Calculated properties

HSE run on RbCa2InI6 (P2_1/m) finished: theoretical Eg = 4.10 eV
HSE run on La2NiCoO6 (P2_1/c) finished: theoretical Eg = 1.69 eV
QSGW run on BaAlBO4 (P3c1) finished: theoretical Eg = 8.91 eV
HSE06@PBE run on BeMgO2 (P3m1), (11-20)-oriented surface, 4.5 Å slab finished: theoretical Eg = 4.90 eV
HSE06@PBE run on Al4TeSe2S (P3m1), +0.8% uniaxial strain along [1-100] finished: theoretical Eg = 1.16 eV
r²SCAN run on LaRhN (P42/mmc) finished: theoretical Eg = 0.00 eV
r²SCAN run on TiNbC2 (Fd-3m) finished: theoretical Eg = 0.00 eV
r²SCAN run on MgIrH2 (P4/mmm) finished: theoretical Eg = 0.00 eV
r2SCAN+U run on MnGaCrO5 (Cc) finished: theoretical Eg = 0.81 eV
r2SCAN+rVV10 run on ordered W0.5Mo0.5SeTe (P3m1) finished: theoretical Eg = 0.64 eV
r²SCAN run on LiPdAgH3 (P3m1) finished: theoretical Eg = 0.00 eV
HSE06@PBE run on fluorite cadmium fluoride finished: theoretical Eg = 5.10 eV [observed: band gap = 8.0 eV (approximate)]
WC run on NiPdSn8 (C222) finished: theoretical Eg = 0.00 eV
PBE0 run on antifluorite lithium selenide (Fm-3m), +2% biaxial strain parallel to (111) finished: theoretical Eg = 4.82 eV
HSE run on CsSb(PO4)2 (P-3) finished: theoretical Eg = 5.29 eV
DD-r2SCANH with spin-orbit coupling run on Rb2LiIrF6 (Fm-3m) finished: theoretical Eg = 7.35 eV
r²SCAN run on MgPt4Ga4 (R-3m) finished: theoretical Eg = 0.00 eV
HSE run on KSbP2S6 (P21) finished: theoretical Eg = 3.17 eV [observed: optical gap = 2.9 eV (give or take 0.1, at room temperature, by diffuse reflectance, on a powder)]
HSE run on Pb2OF2 (P42/nmc) finished: theoretical Eg = 3.84 eV
HSE run on Cs2Sm4O7 (R32) (remark: 4f levels left out) finished: theoretical Eg = 3.39 eV
GW (G0W0 from r2SCAN) run on ordered ZrI0.5Br1.5 (P2_1/m), start: r²SCAN finished: theoretical Eg = 0.96 eV
r²SCAN run on Ca2Al6O11 (P4_2/mnm) finished: theoretical Eg = 5.21 eV
HSE run on half-Heusler LiGaSi, in the LiAlSi lattice finished: theoretical Eg = 0.74 eV
HSE run on TlCuZrS3 (Cmcm) finished: theoretical Eg = 1.58 eV
DD-RSH-CAM run on Li2CaO2 (P-3m1) finished: theoretical Eg = 8.54 eV
GGA-PBE run on C (carbon) (Fd-3m) finished: theoretical Eg = 4.15 eV [observed: band gap = 5.5 eV (diamond, bulk)]
r2SCAN+rVV10 run on KRu2As2 (I4/mmm) finished: theoretical Eg = 0.00 eV
DFT-LDA run on Cu3Sc2GaO6 (C2/m) finished: theoretical Eg = 2.07 eV
r²SCAN run on Li5Ca2Zr3N7 (R3m) finished: theoretical Eg = 0.86 eV
HSE run on Cs2HgF4 (I4/mmm) finished: theoretical Eg = 3.79 eV
PW91 run on TiAl (titanium aluminide) (P-3m1) finished: theoretical Eg = 0.00 eV [observed: TiAl (P4/mmm): band gap = 0 eV (metallic, no gap)]
r2SCAN+rVV10 run on SrGa2I4 (C2/m) finished: theoretical Eg = 2.34 eV